Simulation summary

crystal; space group; system; theory; result; lab value
TiTaNbC3; P3m1, #156; on the lattice of VTaNbC3; DFT-r2SCAN; computed band gap Eg 0.0 eV; -
MgAl2S4 (magnesium thioaluminate); P-42c, #112; -; DFT-r2SCAN; volume 29 A^3/atom; MgAl2S4 (Pnma): volume = 19.10 Å³/atom (diffraction)
δ-Al3Ni2; P-3m1; -; DFT-r2SCAN; N(E) within ~0.2 eV of EF 0.239 states/eV per atom; -
Ra9Pr4W11O48; P-4, #81; -; DFT-r2SCAN; volume 17 A^3/atom; -
Cs2MgHgBr6; Fm-3m, #225; -; r²SCAN+rVV10; "ρ_calc 4.97 g/cm^3; energy relative to competing phases 36 meV atom⁻¹; cohesive energy per atom 2.81 eV per atom"; -
LiMgIn; P3m1, #156; -; r²SCAN, for the best-conducting or the mean polarisation; first plasmon energy Ep (best-conducting or mean polarisation) 11.30 eV; -
CaGe3HCl5; P3m1, #156; -; vdW-DF-cx; ρ_calc 2.83 g/cm^3; -
Li4MgP2; Pmm2, #25; -; DFT-r2SCAN; formation enthalpy -0.8 eV per atom; -